DFT results

formula	space group	system	theory	cell volume per atom [Å^3/atom]	measured
rhombohedral GeSc2SeTe3	R3m	-	vdW-DF2	32.5	-
B2 YAl	-	-	PBEsol	22.6	-
rhombohedral MgHf2C	R3m	-	HISS	18.3	-
V5Mo7	C2/m	-	r2SCAN	14.6	-
rhombohedral Ag6Ga8Sn	R-3	-	r2SCAN	18.4	-
monoclinic Be2Zn2TeSe3	Pm	biaxially strained by -1% in the (100) plane	PBEsol	20.5	-
orthorhombic ScKSnS4	Imma	-	HSE06	25.8	-
tetragonal Mg2Ni2AgZn5	P4/mbm	-	r2SCAN	14.8	-
Ti5FeCo4	P4/mmm	-	r2SCAN	13.3	-
cubic TiP	Fm-3m	-	HSE06	15.1	-
monoclinic ScVO4	P2/c	-1.6% strain applied along the [010] axis	r2SCAN	10.1	unstrained ScVO4 (I41/amd): volume = 11.79 Å³/atom (296 K, diffraction)
orthorhombic Sr4NiO5	Cmcm	-	r2SCAN+U	15.9	-